MnGeO4 (Pmma, No. 51), start: r²SCAN / spin-polarised G0W0@r2SCAN / lowest empty d level relative to the conduction band minimum (G0W0 on top of r²SCAN) 0.00 eV
Ba3CdTi2O8 (P-3m1, No. 164) / r2SCAN shifted to the HSE06 gap / zero-frequency electronic refractive index 1.94 / ε_∞ 3.77 / optical constant n at 589 nm 1.98 / optical anisotropy Δn in the long-wavelength limit 0.094 / Δn at 589 nm 0.100 / Abbe number 36
zinc metavanadate (Pbcn, No. 60), vanadium self-interstitial, optimal growth conditions for forming the defect / r2SCAN with HSE06 band edges (remark: further charges may be stable) / E_form at the VBM (q = +4) -7.26 eV / E_form at the VBM (q = +3) -4.83 eV / E_form at the VBM (q = +2) -2.44 eV / E_form at the VBM (q = +1) 0.05 eV / E_form at the VBM (q = 0) 2.71 eV
Zn2TeSe (P3m1) / r2SCAN with spin–orbit coupling (remark: The undoped crystal's own electrons and holes change the coefficient by 10 μV/K or more up to 10¹⁸ per cm³ at 900 K, and the second set's often at heavier doping and lower temperature too. Those values hang on the gap, and on giving electrons and holes the same relaxation time. r2SCAN usually makes a gap too narrow. HSE06 gives these bands a gap of 1.21 eV) / 600 K conductivity-to-relaxation-time ratio (undoped) 0.0014 ×10¹⁸ per Ω m s / 900 K conductivity-to-relaxation-time ratio (undoped) 0.031 ×10¹⁸ per Ω m s
scheelite lanthanum orthoniobate, free holes / HSE06 with spin–orbit coupling / Seebeck coefficient (1e+18 cm⁻³ doping, 300 K) 772 uV/K / Seebeck coefficient (1e+19 cm⁻³ doping, 300 K) 574 uV/K / Seebeck coefficient (1e+20 cm⁻³ doping, 300 K) 376 uV/K / Seebeck coefficient (1e+21 cm⁻³ doping, 300 K) 181 uV/K
Ge3Te4 (R-3m, No. 166) / DFT (r2SCAN) (remark: doubtful) / mean density of states in a window of roughly ±0.2 eV centred on E_F 0.494 states/eV per atom
Ca2HfO4 (Pmc21, No. 26) / a hybrid's calculation of manganese's light (HSE06 ΔSCF on r2SCAN+U's structure, scaled to measurement) / Mn²⁺ emission energy 2.27 eV
SrBi2O4 (C2/m, No. 12), lattice fixed to that of CaBi2O4 / HISS / computed smallest valence-to-conduction band gap at the same k-point 3.474 eV
MgCu4Al3 (P4/mmm, No. 123) / DFT (r2SCAN) / d_NN(Cu–Al) 2.55 Å / d_NN(Mg–Cu) 2.63 Å
Cu6ZnGe2(10-10) surface (P-62m, No. 189) / DFT (r2SCAN) / surface energy γ 0.98 J/m^2
Ca2VO4 (Pbam, No. 55) / r2SCAN+U / magnetic moment at the V site 0.80 μ_B
KSc2F7 (Cmmm, No. 65) / DFT (r2SCAN) / electron density-of-states effective mass 3.4 mₑ / N_C (300 K) 1.6e+20 cm⁻³ / energy separation to the next conduction band 0.15 eV / hole effective mass 8.6 mₑ / m*_DOS,h 19 mₑ / N_V (300 K) 2.1e+21 cm⁻³
Nb3NiAl3Si2 (P-62m, No. 189) / DFT (r2SCAN) / orbital-resolved DOS at E_F for Nb 4d (eV⁻¹ per Nb atom) 0.43 / orbital-resolved DOS at E_F for Ni 3d (eV⁻¹ per Ni atom) 0.11 / orbital-resolved DOS at E_F for Al 3p (eV⁻¹ per Al atom) 0.056 / orbital-resolved DOS at E_F for Si 3p (eV⁻¹ per Si atom) 0.023
TiNb5C4 (C2/m, No. 12) / DFT (r2SCAN) / L* value 76 / colour parameter a* 1 / CIE 1976 b* coordinate 2 / C* 2
K3La3UTe8 (R-3m, No. 166) / r2SCAN+rVV10 / hull distance 41 meV/atom / cohesive energy (E_coh) 4.33 eV/atom / ρ 4.93 g/cm3 / ΔE_f with SOC -1.560 eV/atom
K6TlF12 (R-3) / r2SCAN shifted to the HSE06 gap / zero-frequency electronic refractive index 1.43 / ε_∞ 2.05 / optical constant n at 589 nm 1.46 / optical anisotropy Δn in the long-wavelength limit 0.020 / Δn at 589 nm 0.021 / Abbe number 26